IrPd3As8 in #148 by DFT (r2SCAN) → compression modulus 132 GPa
HfTi3CN3 in #160 by DFT (r2SCAN) → compression modulus 273 GPa
Sr3EuRhO6 in R-3c by DFT (r2SCAN) → compression modulus 115 GPa
V2AlC MAX phase in P63/mmc by DFT (r2SCAN) → compression modulus 186 GPa; vs experimental value: bulk modulus 152 GPa (polycrystal, ultrasonic speeds of sound)
Li2Ba2ZrSe3S2 in C2/m by PET-OMat-S (machine-learned potential) → compression modulus 38 GPa
Co3Ni13 in #38 by DFT (r2SCAN) → compression modulus 220 GPa
InAlN2 in Pna21 by DFT (r2SCAN) → compression modulus 174 GPa
Rh10As4P in #166 by DFT (r2SCAN) → compression modulus 216 GPa
Ti4BN2 in Cmcm by DFT (r2SCAN) → compression modulus 219 GPa
BiO2 (bismuth tetroxide) in #4 by DFT (r2SCAN) → compression modulus 88 GPa
PrRhSi2 in #63 by DFT (r2SCAN) → compression modulus 125 GPa
SrOs2O6 in #193 by N12 → compression modulus 103 GPa
CsLaZnTe3 in #63 by DFT (r2SCAN) → compression modulus 18 GPa
Sr4MgZn2 in #166 by DFT (r2SCAN) → compression modulus 20 GPa
SmPtF7 in #14 by DFT (r2SCAN) → compression modulus 52 GPa
PdAl4Si in I41/amd by PET-MAD-S 1.6 (machine-learned potential) → compression modulus 96 GPa
SbBO3 in P-1 by r²SCAN+rVV10 → compression modulus 31 GPa
Cs2RbAlSb2 in Ibam by r²SCAN+rVV10 → compression modulus 14 GPa
rhombohedral bismuth(III) telluride in #166 by r²SCANh, Reuss's bound, as under hydrostatic pressure → compression modulus 16 GPa; vs experimental value: bulk modulus 28.1 GPa (powder, equation-of-state fit below 3.2 GPa)
Ca2RhAl3 in #166 by DFT (PBEsol) → compression modulus 80 GPa
ErNiB4 in I4/mmm by DFT (r2SCAN) → compression modulus 201 GPa
YCu4Al in #65 by DFT (r2SCAN) → compression modulus 118 GPa
W3MoS7O in #6 by HSE06+D3(BJ) → compression modulus 79 GPa
orthorhombic bismuth metasilicate in #36 by DFT (r2SCAN) → compression modulus 75 GPa; vs experimental value: Bi2SiO5 (monoclinic ferroelectric, Cc): bulk modulus 69 GPa (300 K, high-pressure synchrotron powder XRD)
stannite Cu2ZnSiTe4 in #121 by DFT (r2SCAN) → compression modulus 57 GPa
TlIn5S7 in #11 by DFT (r2SCAN) → compression modulus 45 GPa
LaY2TaO7 in #63 by DFT (r2SCAN) → compression modulus 167 GPa
Pt3B in P6322 by DFT (r2SCAN) → compression modulus 249 GPa
Pd5PtCu6 in #65 by DFT (r2SCAN) → compression modulus 180 GPa
ZrTiCoIr in #216 by DFT (r2SCAN) → compression modulus 181 GPa
Ag6CrSiO8 in #141 by DFT (r2SCAN) → compression modulus 82 GPa
KRbHgTe in #216 by WC → compression modulus 16 GPa